First-principles data

| compound | space group | case | measured | functional | result |
|---|---|---|---|---|---|
| orthorhombic GaMnY | Pnma | - | - | r²SCAN | E_above_hull 8 meV per atom; cohesive energy (E_coh) 3.91 eV atom⁻¹; D(EF) 0.31 per eV per atom; bare electronic specific heat coefficient γ 2.19 mJ/(mol K²); theoretical density 5.76 g/cm³ |
| tetragonal Au2AgMn | I-4m2 | - | - | r²SCAN | E_above_hull 48 meV per atom; cohesive energy (E_coh) 3.42 eV atom⁻¹; D(EF) 0.31 per eV per atom; bare electronic specific heat coefficient γ 2.92 mJ/(mol K²); theoretical density 13.66 g/cm³; ΔEf with SOC -0.191 eV atom⁻¹ |
| Y3As2 | Pnma | - | - | r2SCAN+rVV10 | E_above_hull 52 meV per atom; cohesive energy (E_coh) 5.24 eV atom⁻¹; D(EF) 0.44 per eV per atom; bare electronic specific heat coefficient γ 5.20 mJ/(mol K²); theoretical density 5.56 g/cm³ |
| hexagonal InTi4C2As | P-6m2 | - | - | PBEsol+DMFT | Sommerfeld constant 10.080 mJ/(mol K²) |
| triclinic Ga2MnTeSe3 | P1 | - | - | r2SCAN+rVV10 | vibrational entropy S_vib at T = 50 K 39.2 J/(mol K); vibrational entropy S_vib at T = 100 K 102.2 J/(mol K); vibrational entropy S_vib at T = 200 K 198.1 J/(mol K); vibrational entropy S_vib at T = 298 K 262.5 J/(mol K); vibrational entropy S_vib at T = 600 K 381.5 J/(mol K); vibrational entropy S_vib at T = 1000 K 469.7 J/(mol K) |
| tetragonal GaAg2BO4 | I-4 | - | - | r²SCAN | heat capacity Cv at 50 K 43.2 J/(mol K); heat capacity Cv at 100 K 76.0 J/(mol K); heat capacity Cv at 200 K 117.6 J/(mol K); heat capacity Cv at 298 K 144.8 J/(mol K); heat capacity Cv at 600 K 180.0 J/(mol K); heat capacity Cv at 1000 K 192.0 J/(mol K) |
| rhombohedral Os3NiSc2 | R-3m | - | - | r²SCAN | E_above_hull 0.0 meV per atom; cohesive energy (E_coh) 6.62 eV atom⁻¹; D(EF) 0.49 per eV per atom; bare electronic specific heat coefficient γ 7.02 mJ/(mol K²); theoretical density 12.62 g/cm³; ΔEf with SOC -0.457 eV atom⁻¹ |
| orthorhombic W2ZrN4 | Pbcn | - | - | r2SCAN, quasi-harmonic to first order, at constant pressure, with the electrons' part, if any | r2SCAN isobaric heat capacity at 300 K 121.8 J/(mol K) |
| Cd3ZnTe4 | P-4m2 | - | - | PBEsol | lowest zone-centre optic mode frequency (negative when imaginary) 34.53 cm^-1; linear CTE α_avg (300 K) 5.988 ppm/°C; Grüneisen parameter at 300 K 0.631; molar heat capacity at constant pressure and 300 K 194.96 J/(mol K); entropy at 298.15 K 367.44 J/(mol K) |
| monoclinic gallium(III) sulfide (Ga2S3) | Cc | - | heat capacity = 112.6 J/(mol K) (monoclinic ordered metal-deficient zinc blende, powder, 298 K, Tian-Calvet and relaxation calorimetry) | r²SCAN | heat capacity Cv at 50 K 28.5 J/(mol K); heat capacity Cv at 100 K 61.0 J/(mol K); heat capacity Cv at 200 K 97.0 J/(mol K); heat capacity Cv at 298 K 110.5 J/(mol K); heat capacity Cv at 600 K 121.0 J/(mol K); heat capacity Cv at 1000 K 123.5 J/(mol K) |
| rhombohedral NiIn2Co5 | R3m | - | - | PBEsol+DMFT | Sommerfeld constant 140.48 mJ/(mol K²) |
| tetragonal Ti2HfScP2 | I4mm | - | - | PBEsol+DMFT | Sommerfeld constant 11.526 mJ/(mol K²) |
| hexagonal SnCoMg2 | P63/mmc | (0001) biaxial strain, ε = -0.5% | - | PBEsol+DMFT | Sommerfeld constant 6.860 mJ/(mol K²) |
| La6CTe5 | C2/m | - | - | r2SCAN+rVV10 | E_above_hull 29 meV per atom; cohesive energy (E_coh) 5.36 eV atom⁻¹; D(EF) 0.57 per eV per atom; bare electronic specific heat coefficient γ 16.1 mJ/(mol K²); theoretical density 6.50 g/cm³; ΔEf with SOC -1.559 eV atom⁻¹ |
| monoclinic Co7Fe2Zr2Hf | C2 | - | - | PBEsol+DMFT | Sommerfeld constant 113.78 mJ/(mol K²) |
| rhombohedral K3SbSeS3 | R3c | - | - | r2SCAN+rVV10 | heat capacity Cv at 50 K 76.8 J/(mol K); heat capacity Cv at 100 K 136.0 J/(mol K); heat capacity Cv at 200 K 176.0 J/(mol K); heat capacity Cv at 298 K 188.0 J/(mol K); heat capacity Cv at 600 K 196.8 J/(mol K); heat capacity Cv at 1000 K 198.4 J/(mol K) |